First-principles data

HSE06 + SOC gives calcium polonide (space group Fm-3m) a Seebeck coefficient S (undoped, DOS scattering, 600 K) of 437 μV K⁻¹ and a Seebeck coefficient S (undoped, DOS scattering, 900 K) of 281 μV K⁻¹.
DD-r2SCANH gives BiLi2Mg2Sb (space group P4mm) a calculated band gap of 1.2 eV.
HSE06 hybrid DFT gives the point defect Y_{Cd} in zincblende cadmium telluride (remark: further charges may be stable) a (+/0) donor level above the valence band of 1.56 eV and a (+/0) donor level below the conduction band of 0.01 eV.
AM05 predicts that Pd6YZn (space group P4/mmm) has an E_f of -0.6 eV atom⁻¹.
Experiment gives SiO2 (P42/mnm) an optical gap of 8.75 eV (single crystal, 290 K, optical absorption threshold). HSE06 hybrid DFT predicts that silicon dioxide (space group Pnma) has a calculated minimum vertical band gap of 7.537 eV.
phonons at Γ and the response to a field (r2SCAN) gives ordered ZnSb1.5As0.5 (space group P41) (temperature: 900, bands: hse06, carriers: electrons, doping: 19) a zero-frequency dielectric constant ε(0) given to AMSET of 13.5 and an effective PO phonon energy ħω_PO of 20 meV.
r2SCAN+rVV10 shifted to the HSE06 gap gives AgAuSe (space group Cc) a refractive index at 589 nm nearly parallel to a* of 3.33, a refractive index n for 589 nm light polarised at 7° to the c axis of 3.45 and an index of refraction along b at a wavelength of 589 nm of 3.78.
r2SCAN meta-GGA predicts that BaGaPd2Sn (space group P4/nmm) has a Ba-site Vzz of -2.49 ×10²¹ V/m², an asymmetry parameter η of the Ba EFG tensor of 0.00, a size of the Ba NMR quadrupolar coupling CQ of 14.2 MHz, a highest Ba NQR frequency of 7.09 MHz, a Ga-site Vzz of 3.63 ×10²¹ V/m² and an asymmetry parameter η of the Ga EFG tensor of 0.00.
Experiment gives unstrained Li2S (Fm-3m) a highest zone-centre phonon of 373 cm⁻¹ (powder, Raman spectroscopy). r2SCAN meta-GGA gives lithium sulphide (space group Pnma) ((100) plane strained biaxially by -1.5%, remaining dimensions unchanged) (remark: without LO-TO splitting) a highest phonon wavenumber at q = 0 (without LO–TO splitting) of 490 cm⁻¹.
r2SCAN+U predicts that LaNiO6RuSr (space group Pc) (temperature: 600 K) has a percentage ratio of third-order to harmonic forces under classical thermal sampling of 22, a percentage contribution of four-phonon processes to the scattering of heat-carrying phonons of 11 and a percent of lattice heat conduction due to interband phonon tunneling of 26.
r2SCAN meta-GGA gives Cu2GaNi5 (space group I4/mmm) a reflectivity at 450 nm of 61 %, a reflectivity at 550 nm of 67 %, a reflectivity at 633 nm of 68 % and a reflectivity at 650 nm of 69 %.
r2SCAN+rVV10 gives ordered Hf1.5Zr1.5O5Se (space group P21/c) a calculated band gap of 1.3 eV.